Computed values

Within HSE06, Nb1 Ru2 Ta2 W1 in Cmmm, #65 (at 5 GPa) is found to have a theoretical band gap of 0.00 eV.
Bi<sub>4</sub>HgS<sub>7</sub> in Cm, monoclinic was studied in HSE06, where its theoretical band gap equals 1.47 eV.
HgInSe in P-6m2, hexagonal was studied in PBE0-1/3, where its theoretical band gap equals 1.61 eV.
LiLaOS in P4/nmm, tetragonal was studied in HSE06, where its theoretical band gap equals 4.17 eV.
Within G0W0 with spin-orbit coupling, Ga<sub>2</sub>AlAsTe<sub>3</sub> in Cm, monoclinic is found to have a theoretical band gap of 1.01 eV.
In4AlP5 in R3m (on the lattice of In4AlAs5) was studied in HSE06, where its theoretical band gap equals 1.09 eV. As measured, Al0.2In0.8P (P63mc) has a band gap of 1.8 eV (nanostructure, 300 K, broad cathodoluminescence peak assigned to the shell).
Within HSE06, a LaTaO<sub>4</sub>(1 0 1) slab in I4<sub>1</sub>/a, tetragonal (thickness t = 9.7 Å) is found to have a theoretical band gap of 5.26 eV.
Within HSE06, FeTiSbO<sub>6</sub> in P-31c, trigonal is found to have a theoretical band gap of 3.37 eV.
CsNpTiTe5 in Pmma was studied in HSE06, where its theoretical band gap equals 0.00 eV.
Cd2Be3Se5 in I-4m2 was studied in HSE12s, where its theoretical band gap equals 2.82 eV.
ilmenite CdSnO<sub>3</sub> was studied in HSEsol, where its theoretical band gap equals 2.62 eV. As measured, it has a band gap of 3.07 eV (ilmenite).
Within PBEsol, Y<sub>3</sub>AlN in Cmcm, orthorhombic is found to have a theoretical band gap of 0.00 eV.
LaZnAl<sub>2</sub>Si in I4mm, tetragonal was studied in LDA, where its theoretical band gap equals 0.00 eV.
Within HSE06+D3(BJ), W<sub>2</sub>SnS<sub>3</sub>Se<sub>3</sub> in Cm, monoclinic ((001) plane strained biaxially by +1.6%, remaining dimensions unchanged) is found to have a theoretical band gap of 0.83 eV.
InAl<sub>5</sub>As<sub>4</sub>Bi<sub>2</sub> in P3m1, trigonal was studied in mTASK, where its theoretical band gap equals 0.00 eV.
Within HSE06, NaSc2UO6 in R3 is found to have a theoretical band gap of 3.83 eV.
Within HSE06, Sc<sub>2</sub>Zr<sub>2</sub>O<sub>7</sub> in Fd-3m, cubic is found to have a theoretical band gap of 3.29 eV.
Ca<sub>2</sub>MnBiO<sub>6</sub> in C2/m, monoclinic (-2.4% [010] uniaxial strain) was studied in WC, where its theoretical band gap equals 0.00 eV.
Within r²SCAN+rVV10, Rb<sub>3</sub>GaBi<sub>2</sub> in Ibam, orthorhombic is found to have a theoretical band gap of 0.28 eV.
an In<sub>5</sub>PAs<sub>2</sub>Sb<sub>2</sub>(1 0 0) slab in Imm2, orthorhombic (thickness t = 4.4 Å) was studied in HISS+SOC, where its theoretical band gap equals 2.19 eV.
MgZrAg in P4/nmm, tetragonal was studied in HISS, where its theoretical band gap equals 0.00 eV.
a RbAu<sub>2</sub>AsS<sub>4</sub>(0 1 0) slab in I222, orthorhombic (thickness t = 11.8 Å) was studied in GAM, where its theoretical band gap equals 1.93 eV.
Within evGW0@r²SCAN, beta-Mg<sub>2</sub>SiO<sub>4</sub> is found to have a theoretical band gap of 8.11 eV. In the lab, Mg2SiO4 (forsterite, Pnma) shows an optical gap of 7.5 eV (single crystal, onset of absorption, possibly excitonic, band gap may be higher, optical transmission).
Within HSE06, YBi2S4Cl in C2/m is found to have a theoretical band gap of 2.45 eV.
Within HSE06, MnTi<sub>3</sub>Sb<sub>2</sub>(PO<sub>4</sub>)<sub>6</sub> in P1, triclinic is found to have a theoretical band gap of 1.44 eV.
Sr<sub>2</sub>CuO<sub>2</sub>Cl<sub>2</sub> in I4/mmm, tetragonal was studied in HSE06, where its theoretical band gap equals 2.73 eV. In experiments on it, the optical gap is 2.0 eV (roughly, at the peak of the charge-transfer exciton, at an unstated temperature, from the optical absorption spectrum).
CrRh<sub>4</sub>Al<sub>3</sub> in Pmmm, orthorhombic was studied in r2SCAN, where its theoretical band gap equals 0.00 eV.
Within HSE06, SrAuSn<sub>2</sub>Si in I4mm, tetragonal is found to have a theoretical band gap of 0.00 eV.
Within HSE06, BaSrMnSe<sub>3</sub> in Cmcm, orthorhombic is found to have a theoretical band gap of 2.66 eV.
Sb<sub>4</sub>TeSe<sub>3</sub>I<sub>4</sub> in P3m1, trigonal was studied in TM, where its theoretical band gap equals 1.17 eV.
Within HSE06, AgCu<sub>2</sub>MnSe<sub>4</sub> in I-42m, tetragonal is found to have a theoretical band gap of 0.00 eV.
Within GW (G0W0 from r²SCAN), SrBi<sub>2</sub>O<sub>6</sub> in P-31m, trigonal is found to have a theoretical band gap of 3.10 eV. In the lab, it shows an optical gap of 2.0 eV (diffuse reflectance).